Computed values

Na2Cu2TiSe4 [C2/m] / DFT-r2SCAN / ΔE_hull: 42 meV atom⁻¹ / atomisation energy per atom: 3.71 eV per atom / total density of states (TDOS) at EF: 0.11 per eV per atom / γ_band: 2.34 mJ/(mol K²) / density ρ: 4.97 g/cc
α-Sr₂GeN₂ / DFT-r2SCAN / ΔE_hull: 0.0 meV atom⁻¹ / atomisation energy per atom: 4.23 eV per atom / total density of states (TDOS) at EF: 0.03 per eV per atom / γ_band: 0.35 mJ/(mol K²) / density ρ: 4.91 g/cc
NbMoW₂Ru₄Co₈ [I4mm], at 5 GPa / PBEsol+DMFT / Sommerfeld coefficient γ: 35.82 mJ/(mol K²)
lithium chlorosulfonate (LiSO3Cl) [C2/m] / r²SCAN+rVV10 / molar heat capacity at constant volume at 50 K: 31.2 J/(mol K) / molar heat capacity at constant volume at 100 K: 52.2 J/(mol K) / molar heat capacity at constant volume at 200 K: 84.0 J/(mol K) / molar heat capacity at constant volume at 298 K: 103.8 J/(mol K) / molar heat capacity at constant volume at 600 K: 130.2 J/(mol K) / molar heat capacity at constant volume at 1000 K: 141.6 J/(mol K)
AgCuIn2Te2Se2 [C2] / r²SCAN+rVV10 / entropy of lattice vibrations at 50 K: 69.6 J/(mol K) / entropy of lattice vibrations at 100 K: 155.2 J/(mol K) / entropy of lattice vibrations at 200 K: 274.4 J/(mol K) / entropy of lattice vibrations at 298 K: 349.6 J/(mol K) / entropy of lattice vibrations at 600 K: 487.2 J/(mol K) / entropy of lattice vibrations at 1000 K: 588.0 J/(mol K)
Sr₃Se₂Te [P3̄m1] / DFT-r2SCAN / lowest ω_opt(Γ) (< 0 if imaginary): 70.89 1/cm / mean linear expansion coefficient α at 300 K: 14.24 ×10⁻⁶ K⁻¹ / linear thermal expansion coefficient perpendicular to the c axis at 300 K: 14.55 ×10⁻⁶ K⁻¹ / c-axis coefficient of thermal expansion (CTE) at 300 K: 13.61 ×10⁻⁶ K⁻¹ / Grüneisen γ(300 K): 1.435 / Cp at 300 K: 148.68 J/(mol K)
NbPt₂ [I4/mmm] / PBEsol+DMFT / Sommerfeld coefficient γ: 3.840 mJ/(mol K²)
CaFeRhAs2 [I-4m2] / DFT-r2SCAN / ΔE_hull: 69 meV atom⁻¹ / atomisation energy per atom: 4.27 eV per atom / total density of states (TDOS) at EF: 0.69 per eV per atom / γ_band: 8.20 mJ/(mol K²) / density ρ: 6.42 g/cc
Mg2HfO4 [C2/m] / DFT-r2SCAN / molar heat capacity at constant volume at 50 K: 14.7 J/(mol K) / molar heat capacity at constant volume at 100 K: 44.8 J/(mol K) / molar heat capacity at constant volume at 200 K: 98.7 J/(mol K) / molar heat capacity at constant volume at 298 K: 129.5 J/(mol K) / molar heat capacity at constant volume at 600 K: 161.0 J/(mol K) / molar heat capacity at constant volume at 1000 K: 169.4 J/(mol K)
Ti2Ru [I4/mmm] / DFT-r2SCAN / ΔE_hull: 19 meV atom⁻¹ / atomisation energy per atom: 5.78 eV per atom / total density of states (TDOS) at EF: 0.94 per eV per atom / γ_band: 6.66 mJ/(mol K²) / density ρ: 7.18 g/cc
ScTiCo₂Sb₂ [Pmn2₁] / DFT-r2SCAN / ΔE_hull: 83 meV atom⁻¹ / atomisation energy per atom: 4.50 eV per atom / total density of states (TDOS) at EF: 0.99 per eV per atom / γ_band: 14.04 mJ/(mol K²) / density ρ: 7.11 g/cc / formation energy with SOC: -0.618 eV per atom
V₄Cr₃Ni [Pmmm] / DFT-r2SCAN / ΔE_hull: 44 meV atom⁻¹ / atomisation energy per atom: 4.27 eV per atom / total density of states (TDOS) at EF: 0.67 per eV per atom / γ_band: 12.56 mJ/(mol K²) / density ρ: 6.89 g/cc
Ca₂Rh₃PtSi₄ [P4̄m2] / DFT-r2SCAN / ΔE_hull: 89 meV atom⁻¹ / atomisation energy per atom: 5.44 eV per atom / total density of states (TDOS) at EF: 0.56 per eV per atom / γ_band: 13.2 mJ/(mol K²) / density ρ: 6.91 g/cc / formation energy with SOC: -0.948 eV per atom
Pt₃In₂ [P6₃/mmc] / DFT-r2SCAN / ΔE_hull: 0.0 meV atom⁻¹ / atomisation energy per atom: 4.95 eV per atom / total density of states (TDOS) at EF: 0.14 per eV per atom / γ_band: 1.70 mJ/(mol K²) / density ρ: 14.35 g/cc / formation energy with SOC: -0.543 eV per atom; vs experimental value: Sommerfeld coefficient 2 mJ/(mol K²) (from the low-temperature heat capacity, on a polycrystal)
CaScPdPt [F4̄3m] / DFT-r2SCAN / ΔE_hull: 77 meV atom⁻¹ / atomisation energy per atom: 4.89 eV per atom / total density of states (TDOS) at EF: 0.52 per eV per atom / γ_band: 4.92 mJ/(mol K²) / density ρ: 8.41 g/cc / formation energy with SOC: -0.896 eV per atom
YPb2 [Cmcm] / DFT-r2SCAN / ΔE_hull: 0.0 meV atom⁻¹ / atomisation energy per atom: 3.76 eV per atom / total density of states (TDOS) at EF: 0.45 per eV per atom / γ_band: 3.21 mJ/(mol K²) / density ρ: 9.77 g/cc / formation energy with SOC: -0.537 eV per atom; vs experimental value: YPb2 (phase not stated): formation enthalpy -0.3859 eV/atom (direct isoperibol calorimetry)